Computed values

At the r2SCAN level, monoclinic CdS2O7 (cadmium pyrosulfate) [P2_1] shows a K0 of 21 GPa. At the r2SCAN level, orthorhombic VSb (vanadium monoantimonide) [Cmcm] shows a K0 of 88 GPa. According to r2SCAN, hexagonal BaAlGe (barium aluminum germanide) [P-6m2] has a K0 of 48 GPa. At the r2SCAN level, RuMo2Se4 [P-1] shows a K0 of 48 GPa. At the PBEsol level, zinc-blende GaSb [F-43m] (+1.5% uniaxial strain along [111]) shows a K0 of 49 GPa. In experiments on unstrained GaSb (F-43m), the bulk modulus is 56.5 GPa. At the PET-OMAD-S (machine-learned potential) level, tetragonal SnGeSi4 [I-4m2] shows a K0 of 74 GPa. At the r2SCAN level, tetragonal MgHf2Ge2 (magnesium hafnium germanide) [P4/mbm] (ISPIN = 1) shows a K0 of 114 GPa. At the PBEsol level, 3C-elemental silver shows a K0 of 119 GPa. When it is measured, the bulk modulus is 100.7 GPa (fcc). At the PBEsol level, cubic LiMgAgSn intermetallic [F-43m] shows a K0 of 59 GPa. According to r2SCAN, rhombohedral W3Re2 intermetallic [R-3m] has a K0 of 344 GPa. At the PBEsol level, orthorhombic Mo3Ag intermetallic [Cmmm] shows a K0 of 223 GPa. According to r2SCAN, orthorhombic ScCoB4 (scandium cobalt boride) [Cmmm] has a K0 of 235 GPa. According to PBEsol, In3GaP4 [P-4m2] has a K0 of 70 GPa. At the MACE-MPA-0 (machine-learned potential) level, trigonal TaGaN2 (tantalum gallium nitride) [P3m1] shows a K0 of 171 GPa. According to PBEsol, gray tin (elemental tin) ((110) biaxial strain, ε = +1.6%) has a K0 of 38 GPa. Experiment gives unstrained Sn (diamond cubic (alpha), Fd-3m) a bulk modulus of 43 GPa. According to PET-OMAD-S (machine-learned potential), NaCl-type barium monoxide has a K0 of 73 GPa. In the lab, it shows a bulk modulus of 68.5 GPa.